At the HSE06 level, Rb2S6Ta3 (space group #36) shows a computed band gap including spin-orbit coupling of 0.00 eV.
According to r²SCAN, CoGe2Hf (space group #129) has a computed band gap including spin-orbit coupling of 0.00 eV.
According to r²SCAN, L12 Ni3Sn (space group Pm-3m) has a computed band gap including spin-orbit coupling of 0.00 eV. Experiment gives Ni3Sn (P63/mmc) a band gap of 0 eV (metallic, no gap).
At the r²SCAN level, Hf3N4Sr (space group #194) shows a computed band gap including spin-orbit coupling of 0.00 eV.
According to HSE06, a random mixed crystal of B0.964Ga0.036As (space group #216) has a computed band gap including spin-orbit coupling of 1.72 eV, a computed band gap bowing parameter of 1.29 eV and an E_g bowing b including spin-orbit effects of 1.35 eV.
According to r²SCAN, AlHf3Ir2NiZn2 (space group #38) has a computed band gap including spin-orbit coupling of 0.00 eV.
At the r²SCAN level, IrRuSnZn (space group #216) shows a computed band gap including spin-orbit coupling of 0.00 eV.
According to r²SCAN+rVV10, As8Te3 (space group #166) has a computed band gap including spin-orbit coupling of 0.00 eV.